Simulation summary

Calculations on InScN2 (space group No. 166) with DFT-PBEsol yield a C13 of 102.1 GPa, a C33 of 359.8 GPa, a C44 of 85.16 GPa, an isotropic Poisson ratio (VRH) of 0.264, an isotropic aggregate VP of 7.215 km/s and a vt (polycrystal) of 4.085 km/s.
With r²SCAN+rVV10, we obtain for yttrium oxide iodide (YOI) (space group No. 129) an electron effective mass of 1.76 mₑ.
With DFT-r2SCAN, we obtain for LiRhIn (space group P63/mmc) an atomic volume of 15.0 Å^3/atom.
Calculations on rock-salt RbI (space group Fm-3m) with PBEsol0 yield a computed electronic band gap of 5.52 eV. In experiments on it, the band gap is 5.8 eV.